compound, symmetry, system, observed, method, result
GeSi10C, P3m1, -, -, MACE-MPA-0 (machine-learned potential), lowest zone-centre optic mode frequency (negative when imaginary) 58.48 cm⁻¹
alpha-MnCl2·4H2O, -, -, "Néel temperature 1.62 K (from an anomaly in thermal expansion, on a single crystal), Curie-Weiss temperature -1.8 K (monoclinic)", r2SCAN+U+rVV10, AFM ordering temperature (T_N) 1.8 K; T_MF 2.4 K; Curie–Weiss temperature -1.8 K; magnon band width 0.27 meV; maximum spin wave speed c_max 0.18 km s⁻¹; slowest magnon speed 0.09 km s⁻¹
monoclinic indium(III) oxide, C2/m, -1.5% (001) biaxial strain, "unstrained In2O3 (cubic bixbyite, Ia-3): band gap 2.7 eV (single crystal, photoemission)", GW (G0W0 from r2SCAN), calculated min. direct gap 1.884 eV
trigonal ordered NbWS3.5Te0.5, P3m1, -, -, r2SCAN+D3(BJ), atomic volume 19.4 Å^3/atom
tetragonal MgMoNi6, P4/mmm, -, -, DFT (r2SCAN), free-carrier plasma energy without interband screening 2.07 eV; lowest principal unscreened plasma frequency 1.94 eV; first (lowest) plasmon energy 10.76 eV; quasi-static Q_LSPR (−ε_1/ε_2) at 633 nm 0.19; fraction of incident sunlight absorbed by an opaque specimen 33 %; visible light transmittance of a 10 nm film 11 %
cubic CeNi2In, Fm-3m, -, -, AM05, density of states within about 0.2 eV of the Fermi energy 1.372 states/eV per atom; average band velocity magnitude at E_F 2.658 10⁵ m/s
hexagonal LaVSn3, P63/mmc, -, -, r2SCAN + SOC, magneto-crystalline anisotropy energy density K_MCA 0.46 MJ/m³; magnetic anisotropy ΔE 0.36 meV per magnetic atom
tetragonal NbCu2, I4/mmm, lattice parameters set to NbNi2 values, -, hybrid DFT (HSE06), density of states within about 0.2 eV of the Fermi energy 0.362 states/eV per atom; average band velocity magnitude at E_F 6.088 10⁵ m/s
Sr2Ru5Ga9, I4/mmm, -, -, DFT (r2SCAN), Ru 4d orbital occupancy per atom 7.5; occupied Ru 4d band center relative to the Fermi level -2.11 eV; Ga 4s orbital occupancy per atom 1.1; occupied Ga 4s band center relative to the Fermi level -6.79 eV; Ga 4p orbital occupancy per atom 2.1; occupied Ga 4p band center relative to the Fermi level -3.42 eV
tetragonal Ba2CuF6, I4/mmm, -, -, GW (G0W0 from r2SCAN), renormalisation factor Z at the valence-band maximum 0.66; Z_CBM 0.62
monoclinic ordered W0.5Mo0.5Al, Pm, -, -, DFT (PBEsol), ΔE_f -0.08 eV/atom
monoclinic KGa2UCl8, P2/m, -, -, r2SCAN+rVV10 shifted to the HSE06 gap, refractive index n along [010] at λ = 589 nm 1.50; n at 589 nm along the indicatrix axis 36° from the crystallographic c axis 1.52; 589 nm refractive index along an indicatrix axis inclined at 30° to a 1.84